DFT results

tetragonal Cs<sub>2</sub>GeCl<sub>2</sub>I<sub>2</sub> (space group No. 139)
functional: HSE06
computed smallest direct gap: 2.292 eV

rhombohedral AgZnSH (space group No. 166)
functional: optB88-vdW
computed smallest direct gap: 1.806 eV

cubic Xe (space group No. 229), at a pressure of 1.5 GPa
functional: HISS
computed smallest direct gap: 7.930 eV
median energy of the optical transitions: 11.40 eV
experimental value: Xe (Fm-3m) at ambient pressure: band gap 9.3 eV (exciton series limit in absorption and reflection)

wurtzite-derived Mg<sub>2</sub>PN<sub>3</sub>, ε_[001] = -1%, uniaxial
functional: LDA
computed smallest direct gap: 4.507 eV

trigonal Hf<sub>2</sub>TiSiC<sub>4</sub> (space group No. 156), at a pressure of 8 GPa
functional: GLLB-SC
computed smallest direct gap: 2.023 eV

tetragonal B<sub>2</sub>NP (space group No. 115), at a pressure of 8 GPa
functional: HSE06
computed smallest direct gap: 1.238 eV

tetragonal Pb<sub>4</sub>SSe<sub>2</sub>Te (space group No. 123)
functional: PBEsol
remark: doubtful: the gap is so narrow that the bands may be crossed or inverted
computed smallest direct gap: 0.139 eV

kesterite Ag<sub>2</sub>ZnSiS<sub>4</sub>, ε<sub>biax</sub> = -1.5% in the (001) plane
functional: HSE06
computed smallest direct gap: 3.014 eV
energy relative to the unstrained cell: 2.695 meV/atom
mean in-plane stress, positive in tension: -1.037 GPa
experimental value: unstrained Ag2ZnSiS4 (Pc): optical gap 3.28 eV

trigonal TiZr<sub>3</sub>S<sub>4</sub>Se<sub>4</sub> (space group No. 156), ε_[1-100] = +1%, uniaxial
functional: HSEsol
computed smallest direct gap: 0.973 eV

UBi2O6 (space group P-3m1), +2% biaxial strain in the (0001) plane
functional: HSE06
computed smallest direct gap: 3.165 eV
hole mass (harmonic mean over directions): 1.559 m_e

orthorhombic BeSiN<sub>2</sub> (space group No. 33), +1.5% (001) biaxial strain, out-of-plane dimension fixed
functional: HSE06
computed smallest direct gap: 6.731 eV
hole mass (harmonic mean over directions): 0.703 m_e
energy relative to the unstrained cell: 6.996 meV/atom
mean in-plane stress, positive in tension: 8.965 GPa

trigonal Ga<sub>3</sub>PAs<sub>2</sub> (space group No. 156), ε_[0001] = +0.5%, uniaxial
functional: RS-DDH
computed smallest direct gap: 1.335 eV